Computed values

Q: What does r2SCAN+D4 give for Pt$_2$Te$_3$ (R-3m)?
A: The net magnetic moment μ is 0.00 Bohr magnetons per atom.

Q: What does DFT (r2SCAN) give for Sr2HgMoO6 (P21/c)?
A: The formation enthalpy is -2.29 eV/atom.

Q: What does DFT (r2SCAN) give for HfZr (Pmma)?
A: The formation enthalpy is 0.01 eV/atom.

Q: What does r2SCAN+rVV10 give for a freestanding sheet of SbBiSeTe$_2$ (2L, θ = 180°, Te atop Se)?
A: The bilayer binding energy is 0.292 J m⁻².

As measured, Mg2SiO4 (Fd-3m) at ambient pressure has a volume of 9.36 Å³/atom (diffraction).
Task: estimate the DFT (PBEsol) result for Mg2SiO4 (Fd-3m) (at 5 GPa).
Answer: mean atomic volume 9.2 Å³/atom

Task: estimate the DFT (r2SCAN) result for ScCu2Si2 (I4/mmm).
Answer: minimum over directions of the r2SCAN phonon-limited resistivity ρ at 300 K 9.53 micro-ohm cm, maximum-to-minimum directional resistivity ratio from the r²SCAN functional 1.13, electrical resistivity due to phonon scattering at 77 K, calculated with Ziman's formula and the r2SCAN functional 1.13 micro-ohm cm, r2SCAN phonon-limited TCR at 300 K 0.39 % per K, Drude relaxation time at 300 K 24.0 fs and Drude plasma frequency calculated with r2SCAN 4.53 eV

Q: What does hybrid DFT (HSE06) give for Ra$_2$BiTaO$_6$ (P3m1)?
A: The net magnetic moment μ is 0.00 Bohr magnetons per atom.

Task: estimate the hybrid DFT (HSE06) result for Lu$_2$O$_2$(SO$_3$) (P-1).
Answer: computed minimum vertical gap between the valence and conduction bands 6.32 eV

Q: What does DFT (PBEsol) give for La$_2$C$_2$Te (P3$_1$21)?
A: The net magnetic moment μ is 0.00 Bohr magnetons per atom.

Task: estimate the DFT (r2SCAN) result for CsBaInI$_4$ (P2$_1$2$_1$2$_1$).
Answer: ρ 4.45 g/cm³, signed distance to the hull of all other phases (positive above) 28 meV per atom and cohesion energy 3.00 eV/atom

Task: estimate the DFT (r2SCAN) result for Ba$_2$Mn$_2$SbAsF$_2$ (P4/nmm).
Answer: ρ 5.52 g/cm³, signed distance to the hull of all other phases (positive above) 7 meV per atom and cohesion energy 4.36 eV/atom

Q: What does DFT (r2SCAN) give for RbMoO$_2$N (Cm)?
A: The mean atomic volume is 16.3 Å³/atom.

Task: estimate the DFT (r2SCAN) result for Y$_2$Re$_3$Ru (R-3m).
Answer: ρ 12.60 g/cm³, signed distance to the hull of all other phases (positive above) 35 meV per atom, cohesion energy 6.42 eV/atom and DOS at the Fermi level 0.68 per eV per atom

Q: What does DFT (PBE) give for zinc silicon nitride (ZnSiN$_2$) (P3m1)?
A: The electron band mass is 0.21 m_e.

Task: estimate the r2SCAN+rVV10 result for CaMnNI (P-3m1).
Answer: ρ 4.75 g/cm³, signed distance to the hull of all other phases (positive above) 208 meV per atom and cohesion energy 3.97 eV/atom

Task: estimate the DFT (r2SCAN) result for trigonal rubidium hexafluorogermanate.
Answer: ρ 4.23 g/cm³, signed distance to the hull of all other phases (positive above) -64 meV per atom and cohesion energy 4.19 eV/atom